LDA gives BeO (space group P42/mnm) (+2% uniaxial strain along [110], other dimensions held) an energy relative to the unstrained cell of 3.046 meV/atom and a uniaxial stress, positive in tension of 7.641 GPa.
HISS predicts that rock-salt aluminium nitride (-2.4% isotropic strain within the (001) plane) has a theoretical smallest direct gap of 8.602 eV. In the lab, AlN (F-43m) shows a smallest direct gap of 5.93 eV (film, spectroscopic ellipsometry).
r2SCAN predicts that orthorhombic GePt$_{2}$Y (space group No. 63) has a resistivity times mean free path along worst axis of 33.1 ×10⁻¹⁶ Ω m².
HSE06 gives tetragonal FeMg$_{2}$Rh$_{4}$Sn (space group No. 123) a theoretical band gap of 0.0 eV.
r2SCAN+SOC predicts that cubic FeGa$_{12}$Sc$_{4}$ (space group No. 229) has an orbital moments (spins along a, Sc) of -0.002 μB and an orbital moments (spins along a, Fe) of 0.052 μB.
WC gives K2LaYTe4 (space group P2/m) a theoretical band gap of 1.4 eV.
r2SCAN+rVV10 gives monoclinic C$_{6}$H$_{24}$B$_{2}$CrN$_{2}$ (space group No. 15) an electrons per atom (filled shells, B 2p) of 2.8, a band centre from the valence band top (filled shells, B 2p) of -3.27 eV, an electrons per atom (filled shells, C 2p) of 3.0 and a band centre from the valence band top (filled shells, C 2p) of -6.36 eV.
PET-OMAD-S (machine-learned potential) predicts that orthorhombic CdMgSSe (space group No. 25) has a lowest optical phonon at the zone centre (negative if imaginary) of 35.97 cm⁻¹.